crystal & symmetry & system & method & remark & result & measured \\
\hline
CaMgCd & P-6m2, No. 187 & - & r²SCAN & - & volume per atom 27.1 Å³/atom & - \\
1T-PtSe2 & P-3m1 & sheet, 3 layers & SevenNet-0 (machine-learned potential) & doubtful: it includes the strain energy of another functional's geometry & cleavage energy E_cl -0.20 J m-2 & - \\
Cs4CuNiS4 & I222, No. 23 & - & r²SCAN & - & theoretical density 4.14 g/cm3; energy above the lowest-energy combination of other phases 48 meV/atom; E_coh per atom 3.28 eV atom⁻¹ & - \\
Ga2AlP3 & P63mc & Si substituting for P (next to 3 Al and 1 Ga), 1 in 18 & GGA-PBEsol & - & energy of substitution 2.33 eV & - \\
GaN (gallium nitride) & - & biaxially strained by -1.5% in the (0001) plane & GGA-PBEsol & - & volume per atom 11.1 Å³/atom & unstrained GaN (P63mc): volume 11.52 Å³/atom (diffraction) \\
ordered Cd0.5Hg0.5S & P-4m2, No. 115 & - & HSE & doubtful: it includes the strain energy of another functional's geometry & formation energy referenced to the F-43m phases of HgS and CdS 0.573 meV/atom & - \\
TiO2(B) & C2/m & - & Buckingham (force field) & - & relative energy (anatase structure taken as zero) 53.23 meV/atom & - \\
ZrMoSe4 & Cm, No. 8 & 2D form, 2-layer stack & PBE+D3(BJ) & - & cleavage energy E_cl 0.57 J m-2 & - \\
Cs2SnI4Br2 & I4/mmm, No. 139 & - & r²SCAN+rVV10 & - & formation energy from the elements -1.20 eV atom⁻¹ & - \\
YScGaN3 & P3m1, No. 156 & - & PBEsol on HSE06 bands with spin–orbit coupling & - & isotropically averaged electron mobility μ_e at 300 K 306.1 cm² V⁻¹ s⁻¹; basal-plane component of the electron mobility tensor at 300 K 304.3 cm² V⁻¹ s⁻¹; c-axis electron mobility μ_n (300 K) 309.9 cm² V⁻¹ s⁻¹; orientation-averaged mobility of holes at 300 K 148.4 cm² V⁻¹ s⁻¹; hole mobility perpendicular to the c axis at 300 K 64.84 cm² V⁻¹ s⁻¹; 300 K hole mobility along the crystallographic c axis 315.6 cm² V⁻¹ s⁻¹ & - \\
alpha-rhombohedral boron & - & - & GGA-PBEsol & - & c33 611.5 GPa; c44 205.8 GPa; ν (Hill average) 0.144; longitudinal sound velocity v_l (polycrystalline) 13.99 km/s; isotropic aggregate V_S 9.022 km/s; elastic Debye temperature θ_D 1530 K & B (phase not stated): Poisson's ratio 0.089, longitudinal speed of sound 13.9 km/s, transverse speed of sound 9 km/s, Debye temperature 1250 K (approximate value) \\
AcGeS & P4/nmm, No. 129 & - & r²SCAN+rVV10 & - & theoretical density 6.96 g/cm3; E_coh per atom 5.18 eV atom⁻¹; total density of states (TDOS) at E_F 0.431 per eV per atom & - \\
Rb3Co2O5 & Cmc21, No. 36 & - & r²SCAN+U & - & theoretical density 4.05 g/cm3; energy above the lowest-energy combination of other phases 20 meV/atom & - \\
TaBeAs & Pnma & - & r²SCAN & - & volume per atom 13.9 Å³/atom & - \\
GeC (germanium carbide) & P3m1, No. 156 & neutral germanium monovacancy (site 4 of 5), C-rich environment, 30 atoms per supercell & GGA-PBEsol & - & formation enthalpy 7.79 eV & - \\
(0001)-oriented hexagonal close-packed iridium surface & - & 6.7 Å thick film & CHGNet 0.3.0 (machine-learned potential) & - & E_surf 1.74 J m-2 & - \\
AlN (aluminum nitride) & - & external pressure of 2 GPa & GGA-PBEsol & - & softest optical mode frequency at q = 0 (negative if unstable) 235.7 cm^-1 & - \\
RuAsTe & P21/c & - & r²SCAN & - & theoretical density 8.44 g/cm3; energy above the lowest-energy combination of other phases 136 meV/atom; E_coh per atom 4.15 eV atom⁻¹ & density 8.58 g/cm³ (arsenopyrite type, 298 K, X-ray density) \\
TlSe-type InGaSe2 & I4/mcm & - & GGA-PBE & - & theoretical density 5.30 g/cm3; energy above the lowest-energy combination of other phases 61 meV/atom; E_coh per atom 3.04 eV atom⁻¹; total density of states (TDOS) at E_F 0.03 per eV per atom & - \\
Sr2NiO2Cl2 & I4/mmm, No. 139 & - & r²SCAN+U & - & volume per atom 17.8 Å³/atom & - \\
Pb2ZrTiO6 (PZT 50/50) & Fm-3m, No. 225 & - & AM05 & doubtful & conduction-band effective mass 0.69 m_e & - \\
defect chalcopyrite cadmium gallium selenide & - & - & GGA-PBE & - & net magnetic moment μ 0.00 Bohr magnetons per atom & - \\
Au2Al6Si & P-62m, No. 189 & - & GGA-PBEsol & - & theoretical density 6.47 g/cm3; total density of states (TDOS) at E_F 0.33 per eV per atom & - \\
WSiC2 & P63mc, No. 186 & - & PET-OMAD-S (machine-learned potential) & - & softest optical mode frequency at q = 0 (negative if unstable) 47.27 cm^-1 & - \\
Rh2Si & Pnma & - & the RPA on formation and cohesion (on PBEsol's orbitals) & - & RPA formation energy -0.68 eV atom⁻¹; RPA cohesive energy 5.74 eV atom⁻¹ & - \\
UPdGe & Pnma & - & r²SCAN & - & energy liberated by reaction with solid H2O 2.47 eV per molecule & - \\
V2Ru4GaAs & P4/mmm, No. 123 & - & r²SCAN & - & modulus of elasticity in shear 123 GPa; elastic modulus 316 GPa & - \\
Be9AlC5 & R-3m & - & r²SCAN & - & net magnetic moment μ 0.00 Bohr magnetons per atom & - \\
BaNiTiSeS2 & Cmcm, No. 63 & - & r²SCAN & - & theoretical density 5.17 g/cm3; energy above the lowest-energy combination of other phases 97 meV/atom; E_coh per atom 4.80 eV atom⁻¹; total density of states (TDOS) at E_F 0.22 per eV per atom & - \\
cubic strontium fluoride & Fm-3m, No. 225 & - & PET-OMat-S (machine-learned potential) & - & κ_l,avg (300 K) 6.096 W/(m K); average lattice thermal conductivity of the isotopically pure crystal at 300 K 6.103 W/(m K) & thermal conductivity 8.3 W/(m K) (cubic, single crystal, 300 K) \\
Ca2SiB2O7 & P21, No. 4 & - & r²SCAN & - & formation energy from the elements -3.04 eV atom⁻¹ & - \\
Ga5AlN6 & P31m, No. 157 & - & GGA-PBE & - & static dielectric constant ε_0 10.5 & - \\